Laboratory data

LiTiPO5 (P-1, 32 atoms per cell, diffraction) by measurement -> unit cell volume 349.1 Å³, or 10.91 Å³ per atom
Sb2Pd (Pa-3, 12 atoms per cell, single crystal, single-crystal X-ray diffraction) by measurement -> unit cell volume 270.3 Å³, or 22.53 Å³ per atom
FeSe (NiAs type, P63/mmc, 4 atoms per cell) by measurement -> unit cell volume 68.25 Å³, or 17.06 Å³ per atom
MnH8C3N2O6 (Pna21, Z = 4, 200 K, diffraction) by measurement -> unit cell volume 820.4 Å³, or 10.25 Å³ per atom
HfSe2 (octahedral coordination, P-3m1, Z = 1) by measurement -> unit cell volume 74.93 Å³, or 24.98 Å³ per atom
TiTe3O8 (Ia-3, Z = 8, 296 K, diffraction) by measurement -> unit cell volume 1316 Å³, or 13.71 Å³ per atom
PrTl3 (Pm-3m, Z = 1, diffraction) by measurement -> unit cell volume 107.3 Å³, or 26.83 Å³ per atom
NdVGe3 (P63/mmc, 10 atoms per cell, polycrystal, powder X-ray diffraction) by measurement -> unit cell volume 188.6 Å³, or 18.86 Å³ per atom
GdCuAl (ZrNiAl type, P-62m, 9 atoms per cell) by measurement -> unit cell volume 176.4 Å³, or 19.60 Å³ per atom
HgH5C2PO3 (P21/c, Z = 4, 293 K, diffraction) by measurement -> unit cell volume 506.9 Å³, or 10.56 Å³ per atom
ZrFe2 (Fd-3m, Z = 8) by measurement -> unit cell volume 351.9 Å³, or 14.66 Å³ per atom
FeSi (P213, 8 atoms per cell) by measurement -> unit cell volume 90.1 Å³, or 11.26 Å³ per atom
Y5Ge3 (hexagonal, P63/mcm, 16 atoms per cell) by measurement -> unit cell volume 394.5 Å³, or 24.66 Å³ per atom
In2Mn2O7 (Fd-3m, 88 atoms per cell) by measurement -> unit cell volume 917.5 Å³, or 10.43 Å³ per atom
Pb3O4 (Pbam, Z = 4, 5 K, diffraction) by measurement -> unit cell volume 507.5 Å³, or 18.12 Å³ per atom
As (Cmce, 8 atoms per cell, diffraction) by measurement -> unit cell volume 179.5 Å³, or 22.43 Å³ per atom
FeRh (CsCl-type, Pm-3m, 2 atoms per cell, powder, 298 K, 52.0 at.% Rh, annealed, faint traces of fcc phase, X-ray diffraction) by measurement -> unit cell volume 26.73 Å³, or 13.37 Å³ per atom
YbB12 (Fm-3m, 52 atoms per cell, 160 K, diffraction) by measurement -> unit cell volume 415.1 Å³, or 7.98 Å³ per atom
EuAgP4O12 (P21/c, 72 atoms per cell, 298 K, diffraction) by measurement -> unit cell volume 947.3 Å³, or 13.16 Å³ per atom
Mg12Pr (β, tetragonal, I4/mmm, Z = 2, precipitate in aged Mg-Pr alloy) by measurement -> unit cell volume 639.4 Å³, or 24.59 Å³ per atom
Fe2Mo (P63/mmc, 12 atoms per cell, powder) by measurement -> unit cell volume 150.8 Å³, or 12.57 Å³ per atom
PuP (NaCl type, Fm-3m, 8 atoms per cell) by measurement -> unit cell volume 181.4 Å³, or 22.68 Å³ per atom
FeTe2 (Pnnm, Z = 2, diffraction) by measurement -> unit cell volume 128.7 Å³, or 21.44 Å³ per atom
Tl3PbBr5 (high-temperature form, P41, Z = 4, single crystal, 298 K, X-ray diffraction) by measurement -> unit cell volume 1227 Å³, or 34.10 Å³ per atom
Cu4As2O9 (Pnma, 60 atoms per cell, single crystal, 293 K, single-crystal X-ray diffraction) by measurement -> unit cell volume 729.7 Å³, or 12.16 Å³ per atom
Rb3Cd2F7 (Sr3Ti2O7 type, I4/mmm, Z = 2) by measurement -> unit cell volume 440.3 Å³, or 18.34 Å³ per atom
NpNi2 (Fd-3m, Z = 8, diffraction) by measurement -> unit cell volume 357.6 Å³, or 14.90 Å³ per atom
AsLiMg (MgAgAs type, F-43m, 12 atoms per cell) by measurement -> unit cell volume 240.6 Å³, or 20.05 Å³ per atom
Rb2PtS2 (Immm, Z = 2, diffraction) by measurement -> unit cell volume 263.3 Å³, or 26.33 Å³ per atom
TaS2 (2H(a), P63/mmc, 6 atoms per cell) by measurement -> unit cell volume 115.2 Å³, or 19.19 Å³ per atom
YLiF4 (scheelite, I41/a, Z = 4) by measurement -> unit cell volume 286.5 Å³, or 11.94 Å³ per atom
MnN2O6 (Pa-3, 36 atoms per cell, diffraction) by measurement -> unit cell volume 426.4 Å³, or 11.85 Å³ per atom